GGA-PBEsol run on bismuth niobate (I41/a, #88) finished: formation enthalpy = -2.16 eV per atom
r2SCAN+rVV10 run on C6H7K2NO9S (P-1, #2) finished: formation enthalpy = -0.86 eV per atom
r2SCAN+U run on Li2Mn(AsO4)(CO3) (P21/m) finished: formation enthalpy = -1.86 eV per atom
LDA run on LaAuZnBi2 (P3m1, #156) (remark: doubtful: it includes the strain energy of another functional's geometry) finished: formation enthalpy = -0.41 eV per atom
MS2 run on orthorhombic platinum silicide (Pnma, #62) finished: formation enthalpy = -0.56 eV per atom; vs lab value: formation enthalpy = -120 kJ/mol (298.15 K)
OFR2 run on C7H8O2S (P-1, #2) (remark: doubtful: it includes the strain energy of another functional's geometry) finished: formation enthalpy = -0.21 eV per atom
MACE-MPA-0 (machine-learned potential) run on VFe2Ni3 (P4/mmm, #123) finished: formation enthalpy = -0.08 eV per atom
r²SCAN run on chalcopyrite zinc germanium nitride (remark: doubtful: two programs disagree under PBEsol) finished: formation enthalpy = -0.37 eV per atom
PET-OMat-S (machine-learned potential) run on CdBiS2I (C2/m, #12) finished: formation enthalpy = -0.49 eV per atom
r2SCAN+rVV10 run on YInTe3 (Ama2, #40) finished: formation enthalpy = -1.01 eV per atom
r²SCAN run on AcCoNi2 (R-3m, #166) finished: formation enthalpy = -0.13 eV per atom
MACE-MPA-0 (machine-learned potential) run on NbWCN (Pm, #6) finished: formation enthalpy = -0.39 eV per atom
BLYP run on Sn2CuIn (P4/mmm, #123) finished: formation enthalpy = 0.36 eV per atom
r²SCAN run on La36Mo5O66(SO6) (P-1, #2) finished: formation enthalpy = -3.38 eV per atom
r²SCAN run on Fe4Al3Si (P4/mmm) finished: formation enthalpy = -0.23 eV per atom
r2SCAN+rVV10 run on CePuCl5 (P21/m) finished: formation enthalpy = -2.54 eV per atom